First-principles data

* Cu2Ni3Se8 (space group C2/m): hybrid DFT (HSE06) calculated bandgap energy 0.00 eV
* YCrO4F (space group C2/m): hybrid DFT (HSE06) calculated bandgap energy 3.78 eV
* Sc2Pt6B (space group R-3m): DFT (r2SCAN) calculated bandgap energy 0.00 eV
* HfMoGe2 (space group R-3m): DFT (r2SCAN) calculated bandgap energy 0.00 eV
* Co2PdSiO4 (space group Fmm2), (001) plane strained biaxially by -3%: DFT (r2SCAN) calculated bandgap energy 0.69 eV
* 1T-PtS2 (space group P-3m1), +1.12% shear strain between [1-100] and [0001]: DFT (r2SCAN) calculated bandgap energy 0.90 eV; vs measured: unstrained PtS2 (P-3m1): band gap = 0.95 eV
* CsZnGaSb2 (space group I-4m2): hybrid DFT (HSE06) calculated bandgap energy 0.00 eV
* ScNiGa3 (space group Pnma): DFT (r2SCAN) calculated bandgap energy 0.00 eV
* LaMn3O4 (space group Pm-3n): HSEsol calculated bandgap energy 0.00 eV
* Sr2GaNbO6 (space group I4/m): hybrid DFT (HSE06) calculated bandgap energy 5.05 eV; vs measured: band gap = 3.8 eV (powder, diffuse reflectance)
* SrNi2As2 (space group I4/mmm), (100) plane strained biaxially by +3%: HSE12s calculated bandgap energy 0.00 eV; vs measured: unstrained SrNi2As2 (I4/mmm): band gap = 0 eV (a metal, no gap)
* ZnGeTeO6 (space group P42nm): G0W0 with spin-orbit coupling calculated bandgap energy 3.17 eV
* Na2CdSiS4 (space group I-4): hybrid DFT (HSE06) calculated bandgap energy 3.80 eV
* GeAs2Te4 (space group R-3m): HSE06+D3 calculated bandgap energy 0.25 eV
* H4NF-III: TPSS calculated bandgap energy 6.92 eV
* Rb2ScInTe4 (space group I-42m): hybrid DFT (HSE06) calculated bandgap energy 2.71 eV
* ZnCrF6 (space group R-3), under uniaxial strain of -2.4% in the [0001] direction: HISS calculated bandgap energy 4.50 eV
* W2RuAg (space group P4/mmm): hybrid DFT (HSE06) calculated bandgap energy 0.00 eV
* NaLi2MnBr6 (space group P1): r2SCAN+U+rVV10 calculated bandgap energy 0.33 eV
* PtSe (space group P42/mmc): HISS calculated bandgap energy 1.66 eV
* ordered RbBr0.75Cl0.25 (space group Pm-3m): hybrid DFT (HSE06) calculated bandgap energy 5.67 eV
* Ti6RhAs2 (space group P-62m): DFT (r2SCAN) calculated bandgap energy 0.00 eV
* Y4CoNi3 (space group Pmm2): DFT (r2SCAN) calculated bandgap energy 0.00 eV
* Ge3Se7 (space group P-1): r2SCAN+rVV10 calculated bandgap energy 1.49 eV; vs measured: Ge3Se7 (amorphous): optical gap = 1.76 eV